Simulation summary

DFT (r2SCAN) predicts that Zn3Se2Te(010) [Cc] (18.4 Å slab) has a surface energy of 0.35 J/m2.
DFT (r2SCAN) gives the lithium thallium aluminum fluoride LiTl2AlF6 [Fm-3m] an electrons per atom (filled shells, F 2p) of 5.7 and a band centre from the valence band top (filled shells, F 2p) of -3.39 eV.
DFT (r2SCAN) predicts that LiAcO(TeO3) [P21/m] has a distance to the next valence band of 0.00 eV.
DFT (r2SCAN) predicts that interstitial N (N_i) diffusion in zinc-blende InP (q = +1, unpaired electrons: 2) (remark: If the spin changes on the way, to 0 unpaired electrons, the barrier in r2SCAN could be as low as 1.08 eV; If the spin changes on the way, to 0 unpaired electrons, the barrier in HSE06 could be as low as 1.18 eV) has a migration barrier (in all three dimensions) of 1.56 eV.
DFT (r2SCAN) predicts that KTiF2Br2 [P4/mmm] has a spin polarisation near the Fermi level of 99.68 % and a largest spin moment on one atom of 0.773 μB.
DFT (r2SCAN) gives intermetallic TiFePd14 [P4/mmm] a states at the Fermi level of 0.84 per eV per atom.
DFT (r2SCAN) gives NH4AgCl3 [P-4m2] a quadrupole coupling size (H) of 0.210 MHz and a highest NQR line (H) of 0.158 MHz.
DFT (r2SCAN) gives intermetallic TiTaMoMn [P4mm] a magnetic moment of 0.00 μB/atom.
r²SCAN+rVV10 predicts that C10H5BrCl2N2 [P21] has an electron effective mass of 6.70 m_e.
DFT (r2SCAN) predicts that the lanthanum rhodium boride LaRh2B2 [Fddd] (spin-orbit: if heavy) has a logarithmic mean energy of the phonons that couple in r2SCAN, with any correction for spin-orbit coupling of 16.4 meV, a London penetration depth without defects in r2SCAN, with any correction for spin-orbit coupling of 68 nm, a coherence length without defects in r2SCAN, with any correction for spin-orbit coupling of 414 nm and a product of λ and the phonons' mean square energy in r2SCAN, with any correction for spin-orbit coupling of 414 meV².
DFT-PBEsol gives Mn3Co3Si2 [R3m] a resistivity at 300 K of 150.0 μΩ cm.
r²SCAN+rVV10 gives C4H8ClCuOS [P21/c] a field gradient Vzz (Cl) of -6.66 ×10²¹ V/m², a field gradient's asymmetry (Cl) of 0.34, a quadrupole coupling size (Cl) of 13.2 MHz and a highest NQR line (Cl) of 6.70 MHz.
As measured, unstrained Zn2SiO4 (willemite) has a refractive index of 1.691 (natural mineral). DFT-PBEsol gives Zn2SiO4-III ((010) in-plane biaxial strain of +0.5%) a lowest optical phonon at the zone centre (negative if imaginary) of 66.06 cm⁻¹, a mean electronic relative permittivity of 3.232 and a long-wavelength refractive index (mean over directions) of 1.798.
r²SCAN + SOC predicts that C18H18AuN6NaO2S6 [P-1] has a valence spin splitting of 0.00 meV, a valence spin splitting coefficient α of 0.00 eV Å, a conduction spin splitting of 0.00 meV and a conduction spin splitting coefficient α of 0.00 eV Å.
r²SCAN+rVV10 predicts that BiSb3Se6 [Pmc21] has a magnetic moment of 0.00 μB/atom.
hybrid DFT (HSE06) predicts that Hf5ZrS3 [R3] has a formation energy of -1.15 eV/atom.
GW (G0W0 from r²SCAN) predicts that anti-K2NiF4-type Sr4P2O has a calculated least direct gap of 2.49 eV, a quasiparticle weight at valence top of 0.75, a quasiparticle weight at conduction bottom of 0.79, a calculated band gap with spin-orbit coupling of 2.41 eV and a calculated least direct gap with spin-orbit coupling of 2.47 eV.
r²SCAN with HSE06 band edges predicts that Tb on Hg's site in HgRh2Se4 [Fd-3m] (in the growth that favours it most) (remark: further charges may be stable) has a formation energy with Fermi level at valence band top (charge +1) of 0.90 eV and a formation energy with Fermi level at valence band top (charge 0) of 1.84 eV.
Experimentally, GeO2 (P3121) has a refractive index of 1.735 (at 589 nm, along c, polarizing microscope). Experimentally, GeO2 (α-quartz type, P3121) has a refractive index of 1.695 (in the basal plane). r²SCAN shifted to the HSE06 gap gives GeO2 [C2/m] a refractive index at 589 nm (along c) of 1.86, a refractive index at 589 nm (along a) of 1.91 and a refractive index at 589 nm (along b) of 1.96.
DFT (r2SCAN) predicts that intermetallic LaY2Ag4Sn4 [Immm] (remark: metallic, and in good metals electrons carry most of the heat) has a bulk over shear modulus of 1.91, a longitudinal sound speed of 4.13 km/s, a transverse sound speed of 2.29 km/s, a mean sound speed of 2.55 km/s, a Debye temperature of 264 K and a minimum lattice thermal conductivity of 0.58 W/(m K).
DFT (r2SCAN) gives BaSrMg [Pnma] a plasma frequency of 2.51 eV, a rms Fermi velocity of 3.66 ×10⁵ m/s, a resistivity times mean free path of 30.6 ×10⁻¹⁶ Ω m², a lowest plasma frequency of 2.00 eV, a highest plasma frequency of 2.77 eV and a resistivity times mean free path along best axis of 26.1 ×10⁻¹⁶ Ω m².
DFT (r2SCAN) gives La12GeSi6 [Im-3] a states at the Fermi level of 0.65 per eV per atom.
DFT (r2SCAN) predicts that TiCu on GaP(110) has an interface energy of -0.38 J/m².
r²SCAN+rVV10 gives the lithium lead tin iodide Li2PbSnI6 [R3] an energy above hull of 26 meV/atom, a cohesive energy of 2.75 eV/atom, a density of 5.05 g/cm³ and a formation energy with spin-orbit coupling of -0.858 eV/atom.
DFT (r2SCAN) gives the (111) facet of hafnium iridium hydride Hf2Ir6H [Fm-3m] a surface energy of 2.20 J/m2.
r²SCAN+rVV10 predicts that Ba3Pd4Bi4 [Immm] has a states at the Fermi level per eV per atom of its element (Ba 5d) of 0.35, a states at the Fermi level per eV per atom of its element (Pd 4d) of 0.31, a states at the Fermi level per eV per atom of its element (Bi 6s) of 0.026 and a states at the Fermi level per eV per atom of its element (Bi 6p) of 0.53.
In experiments on WN (P-6m2), the volume is 10.23 Å³/atom (diffraction). hybrid DFT (HSE06) predicts that the tungsten nitride WN [Pnma] has a volume of 10.0 Å³/atom.
r²SCAN shifted to the HSE06 gap gives K2CaNpF8 [I-4m2] an onset of direct absorption at 1 per μm of 6.83 eV, a calculated onset above band gap of 2.70 eV, an onset of direct absorption at 10 per μm of 6.97 eV, a direct absorption at 589 nm of 0.00 per μm and an efficiency of an ideal solar cell 0.5 μm thick by direct absorption of 0.0 %.
r²SCAN+rVV10 gives Sn-119 Mossbauer data on cesium tin selenide Cs2Sn3Se7 [C2/c] a mean isomer shift against CaSnO3 or SnO2 of 1.44 mm/s.
r²SCAN+rVV10 gives Cr(110) on LiTaO3(11−20) (lithium niobate structure) a spacing of 1.36 Å.
r²SCAN+rVV10 predicts that TlGe2Te3 [P-31m] has a density of 6.11 g/cm³, an energy above competing phases of 45 meV/atom, a cohesive energy of 3.11 eV/atom and a states at Fermi level of 0.04 per eV per atom.
r²SCAN+rVV10 gives intermetallic HfZr2Rh3 [Immm] (along: 0 0 1) an ideal tensile strength of 18.0 GPa and a tensile strain at the peak stress of 20 %.